{"compound": "Ti₅Mn₄Ir", "space_group": "P4/mmm", "method": "r²SCAN", "volume [Å3/atom]": 13.8}
{"compound": "Ce2ZrS5", "space_group": "Pnma", "method": "r²SCAN", "volume [Å3/atom]": 21.7}
{"compound": "CdZnSnSe₄", "space_group": "I4̄", "method": "r2SCAN+rVV10", "volume [Å3/atom]": 26.8}
{"compound": "β-USi2", "space_group": "P6/mmm", "system": "+2% biaxial strain in the (10-10) plane", "method": "r²SCAN", "volume [Å3/atom]": 18.8, "measured": "unstrained USi2 (P6/mmm): volume = 20.08 Å³/atom (diffraction)"}
{"compound": "Fe4IrCoSi2", "space_group": "P-4m2", "method": "HSE", "volume [Å3/atom]": 11.9}
{"compound": "Sc2AgZn", "space_group": "Pmma", "system": "+1% biaxial strain in the (001) plane", "method": "GGA-PBEsol", "volume [Å3/atom]": 18.9}
{"compound": "C₁₈H₁₂", "space_group": "C2/c", "method": "HSE06+D3", "volume [Å3/atom]": 9.5, "measured": "volume = 9.49 Å³/atom (125 K, diffraction)"}
{"compound": "Cu2AuSbSe4", "space_group": "I-42m", "method": "vdW-DF2", "volume [Å3/atom]": 27.6}
{"compound": "Cs₂ReH₉", "space_group": "P6̄2m", "method": "r²SCAN", "volume [Å3/atom]": 15.8}
{"compound": "fresnoite-type Ba₂TiGe₂O₈", "space_group": "P4bm", "method": "r²SCAN", "volume [Å3/atom]": 15.8, "measured": "Ba2TiGe2O8 (Cmm2): volume = 15.61 Å³/atom (diffraction)"}
{"compound": "Fe₂Co₂PtNi", "space_group": "P4/mmm", "method": "EAM (force field)", "volume [Å3/atom]": 11.5}
{"compound": "CdZn₂S₃", "space_group": "I4̄m2", "system": "+0.75% biaxial strain in the (001) plane", "method": "r²SCAN", "volume [Å3/atom]": 21.5}
{"compound": "In3Ga2AlN3As3", "space_group": "Cm", "method": "GGA-PBEsol", "volume [Å3/atom]": 18.6}
{"compound": "NaEuTiNbO₆F", "space_group": "Imma", "method": "r²SCAN", "volume [Å3/atom]": 12.3}
{"compound": "Sr₄CdAg₃In₄", "space_group": "Pm", "method": "GGA-PBEsol", "volume [Å3/atom]": 26.9}
{"compound": "TiMn₃Rh₄", "space_group": "P4/mmm", "method": "r²SCAN", "volume [Å3/atom]": 14.2}